DFT results

* Sr₂CmTaO₆ [P2₁/c, No. 14]: HSE06 hybrid DFT calculated band gap 4.51 eV
* CrB-type ScSi [Cmcm]: r2SCAN meta-GGA formation enthalpy -0.87 eV atom⁻¹
* strontium iodate [C2/c, No. 15]: r2SCAN meta-GGA formation enthalpy -1.09 eV atom⁻¹; vs measured: Sr(IO3)2 (P-1): formation enthalpy = -1019.2 kJ/mol, or -1.1737 eV/atom (298 K)
* BaPbO₂ [Pm, No. 6]: r2SCAN meta-GGA mean atomic volume 20.0 Å3/atom
* RbLi₃S₂ [P3̄m1, No. 164]: r²SCAN+rVV10 mean atomic volume 19.0 Å3/atom
* rock-salt LiCl [Fm-3m]: r2SCAN meta-GGA (remark: doubtful) harmonic mean of the directional hole effective masses 1.175 mₑ
* D022 titanium trialuminide: DFT (PBEsol) ρ(300 K) 10.0 uOhm cm; vs measured: TiAl3 (I4/mmm): resistivity = 20 μΩ cm (film, approximate value)
* SiC [P3m1]: GFN1-xTB (tight binding) mean atomic volume 11.5 Å3/atom; vs measured: SiC (R3m): volume = 10.35 Å³/atom (diffraction)
* tungsten(V) chloride [C2/c, No. 15]: r²SCAN+U+rVV10 net spin moment 0.17 μ_B/atom
* NbTa2C3 [P-3m1]: r2SCAN meta-GGA near-Fermi-level density of states (DOS, window half-width ≈ 0.2 eV) 0.311 states/eV per atom, arithmetic mean of the Voigt and Reuss shear moduli 225.0 GPa, modulus of elasticity (Hill average) 549.9 GPa, elastic stiffness constant C11 617.1 GPa, elastic stiffness constant C12 168.6 GPa, elastic stiffness constant C13 203.7 GPa
* Cs₂PbNiCl₆ [Fm3̄m, No. 225]: r²SCAN+rVV10 net spin moment 0.00 μ_B/atom
* rock-salt copper monobromide: r²SCAN+rVV10 density ρ 6.34 g/cm^3, ΔE vs. competing phases 174 meV atom⁻¹, cohesion energy 2.99 eV atom⁻¹; vs measured: CuBr (F-43m): cohesive energy = 132.8 kcal/mol; CuBr (sphalerite, F-43m): density = 5.06 g/cm³
* Cr₂V₃Se₆ [R3, No. 146]: r2SCAN meta-GGA calculated band gap 0.29 eV
* NbBeGe [Pnma, No. 62]: r2SCAN meta-GGA shear modulus G 92 GPa, E-modulus 233 GPa
* cesium tribromogermanate [P2₁2₁2₁, No. 19]: r²SCAN+rVV10 density ρ 4.22 g/cm^3, ΔE vs. competing phases 21 meV atom⁻¹, cohesion energy 3.08 eV atom⁻¹
* Na3CuBr4 [P-43m]: DFT (PBE) ε_s 4.8